DFT results

As measured, SnO2 (P42/mnm) has a shear modulus of 98 GPa (polycrystal, 293 K), a Young's modulus of 263 GPa (298 K), a C11 of 261.7 GPa (single crystal), a C12 of 177.2 GPa (single crystal) and a C13 of 155.5 GPa (cassiterite (rutile structure), 298 K). At the DFT (PBEsol) level, rutile tin dioxide shows a shear modulus (Hill average) of 87.77 GPa, a Young's modulus (Hill average) of 228.3 GPa, an elastic constant C11 of 228.7 GPa, an elastic constant C12 of 161.1 GPa and an elastic constant C13 of 142.7 GPa. According to r2SCAN meta-GGA, Rb₂AuBi (Cmcm) has a shear modulus (Hill average) of 5.78 GPa, a Young's modulus (Hill average) of 15.32 GPa, a Poisson's ratio (Hill average) of 0.326, a longitudinal speed of sound in a polycrystal of 1.927 km/s and a transverse speed of sound in a polycrystal of 0.979 km/s. At the PET-OMat-S (machine-learned potential) level, Ti₃AsSe₃ (P6₃/m) shows a shear modulus (Hill average) of 40.32 GPa, a Young's modulus (Hill average) of 98.42 GPa, an elastic constant C11 of 93.46 GPa, an elastic constant C12 of 31.62 GPa, an elastic constant C13 of 39.75 GPa and an elastic constant C33 of 126.4 GPa. At the PET-MAD-S 1.6 (machine-learned potential) level, HfTiGe (P6̄2m) shows a shear modulus (Hill average) of 68.13 GPa, a Young's modulus (Hill average) of 171.8 GPa, an elastic constant C11 of 213.4 GPa, an elastic constant C12 of 74.50 GPa, an elastic constant C13 of 88.45 GPa and an elastic constant C33 of 155.8 GPa. According to DFT (PBEsol), BaPd₂Zn₂ (Fmmm) (remark: doubtful: the cells may differ in a second way, such as a distortion that only some of them made, so their differences needn't come from the stated change) has a shear modulus (Hill average) of 15.39 GPa and a Young's modulus (Hill average) of 42.72 GPa. According to SevenNet-0 (machine-learned potential), Fe₃CoNi (P4mm) has a shear modulus (Hill average) of 42.09 GPa, a Young's modulus (Hill average) of 115.6 GPa, an elastic constant C11 of 251.6 GPa, an elastic constant C12 of 55.03 GPa, an elastic constant C13 of 142.0 GPa and an elastic constant C33 of 194.8 GPa. According to DFT (PBEsol), Mg2Y2Cu2As3P (Cm) has a shear modulus (Hill average) of 44.53 GPa, a Young's modulus (Hill average) of 112.4 GPa, a highest zone-centre vibration of the computed cell of 342.7 cm⁻¹, an energy of mixing from MgYCuP2 and MgYCuAs2 in the P3m1 structure of 9.382 meV/atom, a Poisson's ratio (Hill average) of 0.262 and a longitudinal speed of sound in a polycrystal of 5.172 km/s. At the PET-OMat-S (machine-learned potential) level, Ti3Ni2Ga (P4/mmm) shows a shear modulus (Hill average) of 40.30 GPa, a Young's modulus (Hill average) of 109.5 GPa, an elastic constant C11 of 152.5 GPa, an elastic constant C12 of 108.5 GPa, an elastic constant C13 of 119.0 GPa and an elastic constant C33 of 170.9 GPa. According to PET-MAD-S 1.6 (machine-learned potential), CdMgSSe (P4̄m2) has a shear modulus (Hill average) of 17.71 GPa, a Young's modulus (Hill average) of 47.86 GPa, an elastic constant C11 of 83.46 GPa, an elastic constant C12 of 31.46 GPa, an elastic constant C13 of 47.49 GPa and an elastic constant C33 of 62.93 GPa. According to PET-OMAD-S (machine-learned potential), In₄Al₃P₆As (R3m) has a shear modulus (Hill average) of 33.57 GPa, a Young's modulus (Hill average) of 86.84 GPa, an elastic constant C11 of 121.5 GPa, an elastic constant C12 of 47.55 GPa, an elastic constant C13 of 39.74 GPa and an elastic constant C33 of 133.7 GPa. At the PET-OMat-S (machine-learned potential) level, Hf₅Ni₃ (P4/mmm) shows a shear modulus (Hill average) of 43.54 GPa, a Young's modulus (Hill average) of 117.5 GPa, an elastic constant C11 of 191.3 GPa, an elastic constant C12 of 90.73 GPa, an elastic constant C13 of 109.0 GPa and an elastic constant C33 of 166.0 GPa. At the PET-OMat-S (machine-learned potential) level, Hf₂Ni₈AgHg (P4̄m2) (1 + 1 superlattice) shows a shear modulus (Hill average) of 81.81 GPa, a Young's modulus (Hill average) of 212.3 GPa, a Poisson's ratio (Hill average) of 0.297, a longitudinal speed of sound in a polycrystal of 4.906 km/s, a transverse speed of sound in a polycrystal of 2.634 km/s and an elastic Debye temperature of 369.4 K. According to PET-MAD-S 1.6 (machine-learned potential), HgCd2SSe2 (P3m1) has a shear modulus (Hill average) of 14.18 GPa, a Young's modulus (Hill average) of 38.94 GPa, an elastic constant C11 of 74.40 GPa, an elastic constant C12 of 40.98 GPa, an elastic constant C13 of 37.11 GPa and an elastic constant C33 of 80.47 GPa. At the DFT (PBEsol) level, Rb₄Pd₂AsP₃ (Pm) shows a shear modulus (Hill average) of 11.98 GPa, a Young's modulus (Hill average) of 30.56 GPa, a highest zone-centre vibration of the computed cell of 479.5 cm⁻¹, an energy of mixing from Rb2PdP2 and Rb2PdAs2 in the Cmcm structure of 2.543 meV/atom, a Poisson's ratio (Hill average) of 0.275 and a longitudinal speed of sound in a polycrystal of 3.029 km/s. According to SevenNet-0 (machine-learned potential), Mo2Ga3Si (Fdd2) (remark: doubtful: it relaxed to a cell whose proportions differ from the given one's by over 8%) has a shear modulus (Hill average) of 26.66 GPa, a Young's modulus (Hill average) of 73.42 GPa, a Poisson's ratio (Hill average) of 0.377, a longitudinal speed of sound in a polycrystal of 4.274 km/s, a transverse speed of sound in a polycrystal of 1.900 km/s and an elastic Debye temperature of 252.9 K. At the PET-OMat-S (machine-learned potential) level, In₄LiI₅ (R3̄m) shows a shear modulus (Hill average) of 5.29 GPa, a Young's modulus (Hill average) of 14.12 GPa, an elastic constant C11 of 17.23 GPa, an elastic constant C12 of 10.42 GPa, an elastic constant C13 of 12.91 GPa and an elastic constant C33 of 25.29 GPa. At the DFT (PBEsol) level, vacancy-ordered double perovskite cesium tellurium bromide shows a shear modulus (Hill average) of 6.45 GPa, a Young's modulus (Hill average) of 16.31 GPa, an elastic constant C11 of 18.05 GPa, an elastic constant C12 of 8.31 GPa and an elastic constant C44 of 7.78 GPa. At the EAM (force field) level, Co₃AgCu₂ (Pm) shows a shear modulus (Hill average) of 41.72 GPa, a Young's modulus (Hill average) of 113.1 GPa, a Poisson's ratio (Hill average) of 0.356, a longitudinal speed of sound in a polycrystal of 4.537 km/s, a transverse speed of sound in a polycrystal of 2.145 km/s and an elastic Debye temperature of 309.1 K. According to Stillinger-Weber (force field), Hg6S4SeTe (P3m1) has a shear modulus (Hill average) of 19.85 GPa, a Young's modulus (Hill average) of 53.59 GPa, an elastic constant C11 of 85.51 GPa, an elastic constant C12 of 47.35 GPa, an elastic constant C13 of 44.05 GPa and an elastic constant C33 of 93.95 GPa. According to SevenNet-l3i5 (machine-learned potential), Hf₂CuC (P6₃/mmc) has a shear modulus (Hill average) of 61.57 GPa, a Young's modulus (Hill average) of 159.2 GPa, an elastic constant C11 of 213.2 GPa, an elastic constant C12 of 84.21 GPa, an elastic constant C13 of 96.43 GPa and an elastic constant C33 of 176.2 GPa. According to PET-OMat-S (machine-learned potential), KSbTe₂ (R3m) has a shear modulus (Hill average) of 12.22 GPa, a Young's modulus (Hill average) of 31.54 GPa, an elastic constant C11 of 42.43 GPa, an elastic constant C12 of 17.13 GPa, an elastic constant C13 of 17.10 GPa and an elastic constant C33 of 38.83 GPa. At the PET-OMAD-S (machine-learned potential) level, ZrNb₃Al₂C₂ (P3m1) shows a shear modulus (Hill average) of 100.8 GPa, a Young's modulus (Hill average) of 246.6 GPa, an elastic constant C11 of 266.4 GPa, an elastic constant C12 of 76.31 GPa, an elastic constant C13 of 95.50 GPa and an elastic constant C33 of 271.4 GPa. According to PET-OMat-S+D3(BJ) (machine-learned potential), SrGaAlTe₄ (P4/nbm) has a shear modulus (Hill average) of 16.83 GPa, a Young's modulus (Hill average) of 41.91 GPa, an elastic constant C11 of 40.36 GPa, an elastic constant C12 of 20.20 GPa, an elastic constant C13 of 15.52 GPa and an elastic constant C33 of 67.42 GPa. According to PET-OMAD-S (machine-learned potential), Ag₂CdSnSe₃S (Pm) has a shear modulus (Hill average) of 9.00 GPa, a Young's modulus (Hill average) of 25.45 GPa, a highest zone-centre vibration of the computed cell of 248.6 cm⁻¹, an energy of mixing from Ag2CdSnS4 and Ag2CdSnSe4 in the Pm structure of 15.83 meV/atom, a Poisson's ratio (Hill average) of 0.415 and a longitudinal speed of sound in a polycrystal of 3.312 km/s.